Simulation summary

- Be4ZnS5 (space group Imm2), temperature: 300, bands: hse06, carriers: holes, doping: 19: r²SCAN's bands fitted to HSE06's (with spin-orbit coupling) band-gap energy of the bands employed, from HSE06 with spin-orbit coupling (SOC) 3.83 eV
- rocksalt hafnium carbide (space group Fm-3m): DFT (LDA) DOS within ~0.2 eV of EF 0.143 states/eV per atom, free-carrier plasma energy averaged over all directions 3.513 eV, (ρλ)_avg over directions 27.69 10⁻¹⁶ Ω m²
- Cs2KCd3P3 (space group P-62m): r²SCANh magnetic moment per atom 0.0 Bohr magnetons per atom
- Bi3LiO4Br2 (space group Amm2): r²SCAN+rVV10 average volume per atom 19 Å3/atom
- Hf2ZrC3 (space group P-3m1): PET-OMAD-S (machine-learned potential) (remark: without LO-TO splitting) maximum zone-center phonon frequency (no LO-TO splitting) 642 cm^-1
- Nowotny–Juza lithium zinc nitride: the RPA on the volume (on PBEsol's orbitals) RPA equilibrium volume 9.89 Å3/atom [expt.: volume = 9.67 Å³/atom (diffraction)]
- ilmenite iron(II) titanate: DFT (PBE) maximum local magnetic moment 3.37 Bohr magnetons, magnetic polarization J 0.89 T, absolute DOS spin polarization at EF 100 %, lowest energy among non-FM spin configurations, referenced to FM 12 meV per magnetic atom [expt.: ordered moment = 4 μB (for Fe, approximate, neutron diffraction)]
- AlGaTe3 (space group Pcca): r²SCAN+rVV10 formation energy -0.4 eV/atom